Simulation summary

Within r²SCAN, 3R-NbSe2 [R3m] (-1.5% uniaxial strain along [11-20], other dimensions held) is found to have a theoretical band gap of 0.00 eV. Measurements on unstrained NbSe2 (P63/mmc) find a band gap of 0 eV (a metal, no gap).